| crystal | space group | system | theory | remark | highest-frequency Γ mode without LO–TO splitting [1/cm] | measured |
|---|---|---|---|---|---|---|
| Cu$_3$Au$_2$AgPb$_2$ | Amm2 | - | PET-OMat-S (machine-learned potential) | without LO-TO splitting | 185 | - |
| NaAlSiSe4 | I-4 | on the lattice of AgAlSiSe4 | PET-OMat-S (machine-learned potential) | without LO-TO splitting | 417 | - |
| In$_3$B$_4$N$_6$As | R3m | - | PET-MAD-S 1.6 (machine-learned potential) | without LO-TO splitting | 1255 | - |
| antifluorite rubidium sulphide | Fm$\bar{3}$m | - | r2SCAN+rVV10 | without LO-TO splitting | 155 | - |
| Na2SiMoN4 | I-4 | - | GGA-PBEsol | without LO-TO splitting | 1017 | - |
| Li$_2$MnSnS$_4$ | Pc | - | r²SCAN | without LO-TO splitting | 381 | - |
| CsY$_2$TlSe$_4$ | P$\bar{6}$m2 | +1% uniaxial strain along [0001], other dimensions held | r²SCAN | without LO-TO splitting | 228 | - |
| Ta$_7$Ir | Im$\bar{3}$m | - | HSE12s | without LO-TO splitting | 194 | - |
| Hg$_2$Zn$_3$S$_2$Se$_3$ | R3m | on the lattice of Cd2Zn3S2Se3 | r²SCAN | without LO-TO splitting | 324 | - |
| InGa2As3 | I-4m2 | - | GGA-PBEsol | without LO-TO splitting | 251 | - |
| molybdenum trisulphide | Imma | - | HSE | without LO-TO splitting | 473 | - |
| ordered spinel lithium ferrite | - | - | r2SCAN+U | without LO-TO splitting | 713 | - |
| zinc-blende indium(III) nitride | - | - | r²SCAN | without LO-TO splitting | 458 | InN (F-43m): highest zone-centre phonon 457 cm⁻¹ (film, Raman scattering) |
| CdLa$_3$Y$_2$ | P4/mmm | - | SevenNet-0 (machine-learned potential) | without LO-TO splitting | 102 | - |
| Lu$_2$TiO$_5$ | Pnma | - | r²SCAN | without LO-TO splitting | 865 | - |
| Rb2CaMgBi2 | P-4m2 | - | r²SCAN | without LO-TO splitting | 207 | - |